Q: What does r2SCAN+rVV10 give for orthorhombic lanthanum yttrium sulfide (LaYS₃) [Pnma, no. 62] (300 K)?
A: The lattice thermal conductivity is 1.3 W m-1 K-1, the lattice thermal conductivity without isotope scattering is 1.3 W m-1 K-1, the lattice thermal conductivity κ_L for 100 nm grains is 1.1 W m-1 K-1, the lattice thermal diffusivity α_L is 0.86 mm²/s, the isochoric volumetric heat capacity is 1.53 MJ/(m³ K) and the heat-capacity-weighted relative anharmonic linewidth (% of phonon frequency) is 3.1.

Task: estimate the DFT (r2SCAN) result for orthorhombic sodium yttrium orthosilicate (NaYSiO₄) [Pnma, no. 62] (600 K).
Answer: lattice thermal conductivity 2.9 W m-1 K-1, lattice thermal conductivity without isotope scattering 2.9 W m-1 K-1, lattice thermal conductivity κ_L for 100 nm grains 2.4 W m-1 K-1, lattice thermal diffusivity α_L 1.0 mm²/s, isochoric volumetric heat capacity 2.85 MJ/(m³ K) and heat-capacity-weighted relative anharmonic linewidth (% of phonon frequency) 3.6

Q: What does DFT (r2SCAN) give for tetragonal Be₂TeSe [P4̄m2, no. 115] (300 K)?
A: The lattice thermal conductivity is 46 W m-1 K-1, the lattice thermal conductivity without isotope scattering is 66 W m-1 K-1, the lattice thermal conductivity κ_L for 100 nm grains is 19 W m-1 K-1, the lattice thermal diffusivity α_L is 27 mm²/s, the isochoric volumetric heat capacity is 1.71 MJ/(m³ K) and the heat-capacity-weighted relative anharmonic linewidth (% of phonon frequency) is 0.33.

Task: estimate the r2SCAN+U result for orthorhombic ZnCoSnO₄ (zinc cobalt tin oxide) [Imma, no. 74] (600 K).
Answer: lattice thermal conductivity 9.6 W m-1 K-1, lattice thermal conductivity without isotope scattering 9.6 W m-1 K-1, lattice thermal conductivity κ_L for 100 nm grains 5.5 W m-1 K-1, lattice thermal diffusivity α_L 2.9 mm²/s, isochoric volumetric heat capacity 3.34 MJ/(m³ K) and heat-capacity-weighted relative anharmonic linewidth (% of phonon frequency) 3.2

Task: estimate the DFT (r2SCAN) result for hexagonal Eu₇Cl₂F₁₂ [P6̄, no. 174] (300 K).
Answer: κ_L along a 1.2 W m-1 K-1, b-axis lattice thermal conductivity 1.2 W m-1 K-1 and κ_L,c 1.4 W m-1 K-1

Q: What does DFT (r2SCAN) give for cubic palladium diphosphide (PdP₂) [Pa3̄, no. 205] (300 K)?
A: The lattice thermal conductivity is 44 W m-1 K-1, the lattice thermal conductivity without isotope scattering is 47 W m-1 K-1, the lattice thermal conductivity κ_L for 100 nm grains is 17 W m-1 K-1, the lattice thermal diffusivity α_L is 20 mm²/s, the isochoric volumetric heat capacity is 2.22 MJ/(m³ K) and the heat-capacity-weighted relative anharmonic linewidth (% of phonon frequency) is 0.26.

Q: What does DFT (r2SCAN) give for BeCdSi2P4 [I-4] (at 300 K)?
A: The κ_L along a is 21 W m-1 K-1, the b-axis lattice thermal conductivity is 21 W m-1 K-1 and the κ_L,c is 20 W m-1 K-1.

Q: What does DFT (r2SCAN) give for hexagonal AgLa₃SiSe₇ [P6₃, no. 173] (300 K)?
A: The κ_L along a is 1.2 W m-1 K-1, the b-axis lattice thermal conductivity is 1.2 W m-1 K-1 and the κ_L,c is 2.0 W m-1 K-1.

Q: What does DFT (r2SCAN) give for Y3BiO7 [P-1] (at 600 K)?
A: The lattice thermal conductivity is 1.9 W m-1 K-1, the lattice thermal conductivity without isotope scattering is 1.9 W m-1 K-1, the lattice thermal conductivity κ_L for 100 nm grains is 1.6 W m-1 K-1, the lattice thermal diffusivity α_L is 0.68 mm²/s, the isochoric volumetric heat capacity is 2.82 MJ/(m³ K) and the heat-capacity-weighted relative anharmonic linewidth (% of phonon frequency) is 7.2.

Task: estimate the DFT (r2SCAN) result for orthorhombic SrNb₈O₁₄ (strontium niobium oxide) [Pbam, no. 55] (300 K).
Answer: κ_L along a 3.1 W m-1 K-1, b-axis lattice thermal conductivity 2.8 W m-1 K-1 and κ_L,c 4.9 W m-1 K-1

Task: estimate the DFT (r2SCAN) result for monoclinic Sr₃CaCu₂O₆ (strontium calcium copper oxide) [Cm, no. 8] (600 K).
Answer: lattice thermal conductivity 2.9 W m-1 K-1, lattice thermal conductivity without isotope scattering 2.9 W m-1 K-1, lattice thermal conductivity κ_L for 100 nm grains 2.4 W m-1 K-1, lattice thermal diffusivity α_L 1.0 mm²/s, isochoric volumetric heat capacity 2.84 MJ/(m³ K) and heat-capacity-weighted relative anharmonic linewidth (% of phonon frequency) 5.8

Q: What does r2SCAN+rVV10 give for CdAlSbTe [R3m] (at 300 K)?
A: The κ_L along a is 9.1 W m-1 K-1, the b-axis lattice thermal conductivity is 9.1 W m-1 K-1 and the κ_L,c is 6.6 W m-1 K-1.

Task: estimate the DFT (r2SCAN) result for tetragonal CaBa₂Si₄B₂O₁₄ [I4̄2m, no. 121] (300 K).
Answer: lattice thermal conductivity 2.0 W m-1 K-1, lattice thermal conductivity without isotope scattering 2.0 W m-1 K-1, lattice thermal conductivity κ_L for 100 nm grains 1.7 W m-1 K-1, lattice thermal diffusivity α_L 1.0 mm²/s and isochoric volumetric heat capacity 1.94 MJ/(m³ K)

Task: estimate the r2SCAN+rVV10 result for monoclinic Cu₃Te₂O₆Br₂ [C2/m, no. 12] (300 K).
Answer: lattice thermal conductivity 1.9 W m-1 K-1, lattice thermal conductivity without isotope scattering 1.9 W m-1 K-1, lattice thermal conductivity κ_L for 100 nm grains 1.5 W m-1 K-1, lattice thermal diffusivity α_L 0.98 mm²/s, isochoric volumetric heat capacity 1.96 MJ/(m³ K) and heat-capacity-weighted relative anharmonic linewidth (% of phonon frequency) 4.7

Task: estimate the DFT (r2SCAN) result for orthorhombic Mg₆Sn₂Si (magnesium tin silicide) [Immm, no. 71] (300 K).
Answer: lattice thermal conductivity 4.8 W m-1 K-1, lattice thermal conductivity without isotope scattering 5.0 W m-1 K-1, lattice thermal conductivity κ_L for 100 nm grains 3.0 W m-1 K-1, lattice thermal diffusivity α_L 3.0 mm²/s, isochoric volumetric heat capacity 1.59 MJ/(m³ K) and heat-capacity-weighted relative anharmonic linewidth (% of phonon frequency) 1.4

Task: estimate the DFT (r2SCAN) result for orthorhombic LaCuO₃ (lanthanum copper oxide) [Ama2, no. 40] (300 K).
Answer: κ_L along a 13 W m-1 K-1, b-axis lattice thermal conductivity 8.8 W m-1 K-1 and κ_L,c 8.0 W m-1 K-1

Q: What does DFT (r2SCAN) give for tetragonal MgTiNi₂Sb₂ (magnesium titanium nickel antimonide) [I4̄2d, no. 122] (300 K)?
A: The κ_L along a is 11 W m-1 K-1, the b-axis lattice thermal conductivity is 11 W m-1 K-1 and the κ_L,c is 10 W m-1 K-1.
Experimentally, MgTiNi2Sb2 (alloy, F-43m) has a thermal conductivity of 5 W/(m K) (295 K, less the electrons' part, total conductivity less Wiedemann-Franz part).

Task: estimate the DFT (r2SCAN) result for trigonal TiCaTeO₆ [P3̄1c, no. 163] (600 K).
Answer: lattice thermal conductivity 3.5 W m-1 K-1, lattice thermal conductivity without isotope scattering 3.6 W m-1 K-1, lattice thermal conductivity κ_L for 100 nm grains 2.9 W m-1 K-1, lattice thermal diffusivity α_L 1.2 mm²/s, isochoric volumetric heat capacity 2.96 MJ/(m³ K) and heat-capacity-weighted relative anharmonic linewidth (% of phonon frequency) 3.9

Q: What does DFT (r2SCAN) give for orthorhombic Ca₂PF [Pmmn, no. 59] (300 K)?
A: The lattice thermal conductivity is 6.7 W m-1 K-1, the lattice thermal conductivity without isotope scattering is 6.8 W m-1 K-1, the lattice thermal conductivity κ_L for 100 nm grains is 5.1 W m-1 K-1, the lattice thermal diffusivity α_L is 3.8 mm²/s, the isochoric volumetric heat capacity is 1.78 MJ/(m³ K) and the heat-capacity-weighted relative anharmonic linewidth (% of phonon frequency) is 1.5.

Q: What does DFT (r2SCAN) give for TiS [P-6m2] (at 300 K) (remark: metallic, and in good metals electrons carry most of the heat; the lattice part leaves out scattering by electrons, so may be too high)?
A: The lattice thermal conductivity is 65 W m-1 K-1, the lattice thermal conductivity without isotope scattering is 79 W m-1 K-1, the lattice thermal conductivity κ_L for 100 nm grains is 36 W m-1 K-1, the lattice thermal diffusivity α_L is 27 mm²/s, the isochoric volumetric heat capacity is 2.38 MJ/(m³ K) and the heat-capacity-weighted relative anharmonic linewidth (% of phonon frequency) is 0.21.
When TiS (α) is measured, the thermal conductivity is 4.81 W/(m K).

Task: estimate the DFT (r2SCAN) result for Zn5Al2S8 [I-4m2] (at 300 K).
Answer: lattice thermal conductivity 12 W m-1 K-1, lattice thermal conductivity without isotope scattering 12 W m-1 K-1, lattice thermal conductivity κ_L for 100 nm grains 4.6 W m-1 K-1, lattice thermal diffusivity α_L 6.4 mm²/s, isochoric volumetric heat capacity 1.82 MJ/(m³ K) and heat-capacity-weighted relative anharmonic linewidth (% of phonon frequency) 0.97

Q: What does r2SCAN+U+rVV10 give for α-VO(SO4) [P4/n] (at 600 K)?
A: The lattice thermal conductivity is 6.4 W m-1 K-1, the lattice thermal conductivity without isotope scattering is 6.4 W m-1 K-1, the lattice thermal conductivity κ_L for 100 nm grains is 5.2 W m-1 K-1, the lattice thermal diffusivity α_L is 2.0 mm²/s, the isochoric volumetric heat capacity is 3.21 MJ/(m³ K) and the heat-capacity-weighted relative anharmonic linewidth (% of phonon frequency) is 2.3.

Task: estimate the r2SCAN+rVV10 result for orthorhombic aluminum oxychloride (AlOCl) [Pca2₁, no. 29] (600 K).
Answer: κ_L,c 4.5 W m-1 K-1

Task: estimate the DFT (r2SCAN) result for cubic AgMgCr₄Se₈ (silver magnesium chromium selenide) [F4̄3m, no. 216] (600 K) (remark: metallic, and in good metals electrons carry most of the heat; the lattice part leaves out scattering by electrons, so may be too high).
Answer: lattice thermal conductivity 2.6 W m-1 K-1, lattice thermal conductivity without isotope scattering 2.6 W m-1 K-1, lattice thermal conductivity κ_L for 100 nm grains 1.7 W m-1 K-1, lattice thermal diffusivity α_L 1.4 mm²/s, isochoric volumetric heat capacity 1.86 MJ/(m³ K) and heat-capacity-weighted relative anharmonic linewidth (% of phonon frequency) 3.1

Task: estimate the DFT (r2SCAN) result for LiInMo2O8 [C2/c] (at 600 K).
Answer: lattice thermal conductivity 2.2 W m-1 K-1, lattice thermal conductivity without isotope scattering 2.2 W m-1 K-1, lattice thermal conductivity κ_L for 100 nm grains 2.0 W m-1 K-1, lattice thermal diffusivity α_L 0.66 mm²/s, isochoric volumetric heat capacity 3.31 MJ/(m³ K) and heat-capacity-weighted relative anharmonic linewidth (% of phonon frequency) 6.7

Task: estimate the r2SCAN+U result for SrZnCoF6 [P-31c] (at 300 K).
Answer: lattice thermal conductivity 3.4 W m-1 K-1, lattice thermal conductivity without isotope scattering 3.4 W m-1 K-1, lattice thermal conductivity κ_L for 100 nm grains 2.7 W m-1 K-1, lattice thermal diffusivity α_L 1.3 mm²/s, isochoric volumetric heat capacity 2.55 MJ/(m³ K) and heat-capacity-weighted relative anharmonic linewidth (% of phonon frequency) 3.8

Task: estimate the DFT (r2SCAN) result for monoclinic Mg₃Hf₂ZrN₆ (magnesium hafnium zirconium nitride) [C2/m, no. 12] (300 K).
Answer: κ_L along a 15 W m-1 K-1, b-axis lattice thermal conductivity 13 W m-1 K-1 and κ_L,c 10 W m-1 K-1

Q: What does r2SCAN+rVV10 give for Ga2SeS [P-3m1] (at 600 K)?
A: The lattice thermal conductivity is 8.6 W m-1 K-1, the lattice thermal conductivity without isotope scattering is 8.8 W m-1 K-1, the lattice thermal conductivity κ_L for 100 nm grains is 5.4 W m-1 K-1, the lattice thermal diffusivity α_L is 4.9 mm²/s, the isochoric volumetric heat capacity is 1.76 MJ/(m³ K) and the heat-capacity-weighted relative anharmonic linewidth (% of phonon frequency) is 1.5.

Task: estimate the r2SCAN+U result for rhombohedral Ni₂HfSnO₆ (nickel hafnium tin oxide) [R3, no. 146] (300 K).
Answer: lattice thermal conductivity 14 W m-1 K-1, lattice thermal conductivity without isotope scattering 14 W m-1 K-1, lattice thermal conductivity κ_L for 100 nm grains 6.3 W m-1 K-1, lattice thermal diffusivity α_L 4.8 mm²/s, isochoric volumetric heat capacity 2.88 MJ/(m³ K) and heat-capacity-weighted relative anharmonic linewidth (% of phonon frequency) 1.5

Task: estimate the r2SCAN+rVV10 result for CaSn2N2 [R-3m] (at 300 K).
Answer: lattice thermal conductivity 11 W m-1 K-1, lattice thermal conductivity without isotope scattering 12 W m-1 K-1, lattice thermal conductivity κ_L for 100 nm grains 7.2 W m-1 K-1, lattice thermal diffusivity α_L 5.7 mm²/s, isochoric volumetric heat capacity 1.94 MJ/(m³ K) and heat-capacity-weighted relative anharmonic linewidth (% of phonon frequency) 1.8

Q: What does DFT (r2SCAN) give for Cu3Au-type Pt₃Mn (600 K) (remark: metallic, and in good metals electrons carry most of the heat; by PBEsol, their part is 95 W/(m K) at 300 K; the lattice part leaves out scattering by electrons, so may be too high)?
A: The lattice thermal conductivity is 3.3 W m-1 K-1, the lattice thermal conductivity without isotope scattering is 3.3 W m-1 K-1, the lattice thermal conductivity κ_L for 100 nm grains is 2.6 W m-1 K-1, the lattice thermal diffusivity α_L is 1.2 mm²/s, the isochoric volumetric heat capacity is 2.74 MJ/(m³ K) and the heat-capacity-weighted relative anharmonic linewidth (% of phonon frequency) is 3.2.

Q: What does r2SCAN+rVV10 give for orthorhombic Ba₃Al₂P₄ (barium aluminum phosphide) [Pnma, no. 62] (300 K)?
A: The κ_L along a is 1.6 W m-1 K-1, the b-axis lattice thermal conductivity is 2.2 W m-1 K-1 and the κ_L,c is 1.8 W m-1 K-1.